Simulation summary

Task: estimate the HSE06 hybrid DFT result for As4Cd2GeSi in I-4, tetragonal.
Answer: calculated bandgap energy 1.01 eV

Q: What does DFT (PBEsol) give for F3TlZn in Pm-3m, cubic?
A: The magnetization M is 0.00 Bohr magnetons per atom.

Task: estimate the r2SCAN meta-GGA result for FeGeNi2 in Fm-3m, cubic.
Answer: bulk modulus B 192 GPa

Task: estimate the HSE06 hybrid DFT result for Bi2Hf5S13 in R-3m.
Answer: calculated minimum direct band gap 1.82 eV

Q: What does DFT (PBEsol) give for Al5C3N in P63/mmc, hexagonal (under uniaxial strain of -1% in the [0001] direction)?
A: The ε(0) is 17.9.

When CSi (F-43m) is measured, the volume is 10.35 Å³/atom (diffraction).
Q: What does DFT (PBE) give for 3C-CSi?
A: The volume per atom is 10.5 Å^3/atom.

Q: What does our DFT code (LDA) give for ⅔ NC + ⅓ P on the C face of 3C-SiC(111) at +3% strain?
A: The grafting energy E_graft is 0.392 eV per site, the IP is 9.98 eV and the electron affinity is 8.85 eV.

Q: What does HSE06+D3 give for ClCu3I2 in Cc, monoclinic?
A: The enthalpy of formation is -0.37 eV atom⁻¹.

Q: What does DFT (PBEsol) give for Mg2Zn in Fm-3m, cubic?
A: The mass per unit volume is 2.900 g/cm3, the ⟨d_NN⟩ is 2.768 Å, the cell parameter a is 6.392 Å and the average distance from the Zn site to its 8 nearest neighbors is 2.768 Å.

As measured, RhSe2 (pyrite, Pa-3) has a density of 8.03 g/cm³ (powder, experimental density).
Q: What does r2SCAN meta-GGA give for RhSe2 in P-3m1, trigonal?
A: The mass per unit volume is 7.28 g/cm3, the E_coh is 3.94 eV atom⁻¹ and the density of states at the Fermi energy is 0.70 per eV per atom.

Q: What does r2SCAN meta-GGA give for MoTaC2 in P-3m1?
A: The softest optical mode frequency at q = 0 (negative if unstable) is 141.9 1/cm.

Q: What does derived from ABINIT (r2SCAN) and from the RPA on formation and cohesion (on PBE's orbitals) give for HPd in F-43m, cubic?
A: The formation-energy correction from the random phase approximation is 0.09 eV atom⁻¹.

Q: What does r2SCAN+rVV10 give for Sb4S5I2 in C2?
A: The volume per atom is 29.4 Å^3/atom.

Task: estimate the r2SCAN with spin-orbit coupling, self-consistent result for HfMnSi in Pnma, orthorhombic.
Answer: MCA constant K from self-consistent r2SCAN calculations 1.47 MJ/m³ and MCA energy per magnetic atom calculated self-consistently with r²SCAN 0.429 meV

Q: What does MACE-MPA-0 (machine-learned potential) give for AgRuTiW in P4mm, tetragonal (remark: doubtful: it relaxed to a cell whose proportions differ from the given one's by over 8%)?
A: The softest optical mode frequency at q = 0 (negative if unstable) is 107.2 1/cm.

Q: What does HSE06 hybrid DFT give for BeI6Zn2 in C222, orthorhombic?
A: The calculated minimum direct band gap is 3.73 eV.